{"formula": "Ag2HgS2", "sg": "No. 15", "xc": "r2SCAN+rVV10", "magnetic moment [μB per atom]": 0.00}
{"formula": "TiTeI", "sg": "P21/m", "xc": "r2SCAN+rVV10", "density [g/cm³]": 5.58, "energy above competing phases [meV/atom]": 1, "cohesive energy [eV/atom]": 3.86, "states at Fermi level [per eV per atom]": 0.21}
{"formula": "rhombohedral K2Sn2O3", "xc": "r2SCAN+rVV10", "magnetic moment [μB per atom]": 0.00}
{"formula": "SrPbSe2", "sg": "No. 123", "xc": "HSE06@PBE", "calculated band gap [eV]": 1.21}
{"formula": "Rb4Au3H", "sg": "Im-3m", "xc": "r2SCAN+rVV10", "calculated Kane energy of the transition across the least direct gap [eV]": 0.85, "calculated height of the onset of absorption above the band gap [eV]": 1.11}
{"formula": "LiCaRhH6", "sg": "No. 216", "xc": "DFT (r2SCAN)", "density [g/cm³]": 3.05, "energy above competing phases [meV/atom]": -30, "cohesive energy [eV/atom]": 3.14}
{"formula": "SbSeI", "sg": "No. 62", "measured": "density = 5.8 g/cm³ (single crystal)", "xc": "optB86b-vdW", "density [g/cm³]": 5.72, "energy above competing phases [meV/atom]": -38}
{"formula": "ordered Ga0.5Al0.5N", "sg": "No. 156", "case": "biaxial ε_∥ = +2.4%, (0001) plane", "xc": "PET-OMat-S (machine-learned potential)", "volume [Å³ per atom]": 11.6}
{"formula": "Mg4H3F5", "sg": "No. 44", "xc": "DFT-PBEsol", "formation energy [eV per atom]": -2.29}
{"formula": "PbTi(BO3)2", "sg": "No. 148", "xc": "hybrid DFT (HSE06)", "formation energy [eV per atom]": -2.46}
{"formula": "TlS", "sg": "No. 166", "xc": "r2SCAN with spin-orbit coupling", "inversion energy by r2SCAN (negative if inverted) [eV]": 0.38}
{"formula": "CdInAlO4", "sg": "No. 160", "xc": "DFT-PBEsol", "remark": "without LO-TO splitting", "highest zone-center phonon [cm⁻¹]": 672}
{"formula": "ordered Ba0.5Ca0.5CO3", "sg": "No. 155", "xc": "DD-r2SCANH with spin-orbit coupling", "excess of the least direct gap over the band gap by DD-r2SCANH [eV]": 0.00}
{"formula": "TbNiSi3", "sg": "No. 65", "xc": "DFT (r2SCAN)", "volume [Å³ per atom]": 16.3}
{"formula": "NaPbF3", "sg": "No. 161", "xc": "DFT (r2SCAN)", "barrier to reversing the polarisation [meV per atom]": 56.7}
{"formula": "wurtzite ZnS", "measured": "ZnS (phase not stated): Debye temperature = 306 K (298 K, from elastic constants, from room-temperature elastic constants)", "xc": "DFT-PBEsol", "elastic Debye temperature [K]": 352.4}
{"formula": "B4P3N", "sg": "No. 215", "xc": "GFN1-xTB (tight binding)", "bulk modulus [GPa]": 196}
{"formula": "AgBiSn2Se4", "sg": "No. 160", "xc": "HSEsol", "formation energy [eV per atom]": -0.35}
{"formula": "pyrite-type RhTe2", "xc": "revPBE", "density of states within about 0.4 eV of the Fermi level [states/eV per atom]": 0.614}
{"formula": "LaLuSc2O6", "sg": "No. 31", "xc": "DFT (r2SCAN)", "magnetic moment [μB per atom]": 0.00}
{"formula": "ordered Sc0.5In0.5N", "sg": "No. 160", "case": "biaxial ε_∥ = -0.8%, (0001) plane", "xc": "DFT-PBEsol", "calculated band gap [eV]": 1.31}
{"formula": "BaTeI", "sg": "C2/m", "case": "gap: HSE06, wavelength: 589, thickness: 500", "xc": "an independent-particle absorption spectrum (r2SCAN, shifted to HSE06's gap)", "calculated height of the onset of absorption above the band gap [eV]": 0.04, "refractive index at 589 nm": 2.64, "birefringence at 589 nm": 0.580}
{"formula": "MoPdSi2", "sg": "No. 123", "xc": "DFT-PBE", "formation energy [eV per atom]": -0.27}
{"formula": "K3CoAs2", "sg": "Ibam", "case": "no spin", "xc": "DFT (r2SCAN)", "density [g/cm³]": 3.05, "cohesive energy [eV/atom]": 2.43, "states at Fermi level [per eV per atom]": 0.746}
{"formula": "BeTe", "sg": "No. 216", "measured": "density = 5.09 g/cm³ (zincblende, calculated (X-ray) density), cohesive energy = 661 kJ/mol, or 3.43 eV per atom (heats of formation)", "xc": "DFT (r2SCAN)", "density [g/cm³]": 5.01, "energy above competing phases [meV/atom]": -465, "cohesive energy [eV/atom]": 3.50}
{"formula": "LaCuSb2", "sg": "No. 129", "xc": "DFT (r2SCAN)", "phonon-limited resistivity at 300 K along the best direction [μΩ cm]": 28.97}
{"formula": "YAl2Ge2(0001) surface", "sg": "No. 164", "xc": "DFT-PBE", "work function [eV]": 4.13}
{"formula": "corundum-type In2O3", "sg": "R-3c", "case": "+1.5% shear strain between [1-100] and [0001]", "xc": "DFT-PBEsol", "remark": "doubtful", "static dielectric constant": 13.2}
{"formula": "KSrF3", "sg": "No. 161", "xc": "DFT (r2SCAN)", "electronic permittivity": 1.95, "lowest optical vibration at Γ [cm⁻¹]": 108, "highest vibration at Γ, with the longitudinal shift [cm⁻¹]": 401, "mean frequency of the polar vibrations [cm⁻¹]": 165}
{"formula": "Pt2Si", "sg": "No. 139", "case": "under +3.38% shear between [100] and [001]", "xc": "DFT (LDA)", "calculated band gap [eV]": 0.00}
{"formula": "C38-type MnAlGe", "measured": "volume = 15.15 Å³/atom (diffraction)", "xc": "DFT (r2SCAN)", "volume [Å³ per atom]": 14.8}
{"formula": "RbAlH2F2", "sg": "No. 123", "xc": "r2SCAN+rVV10", "magnetic moment [μB per atom]": 0.00}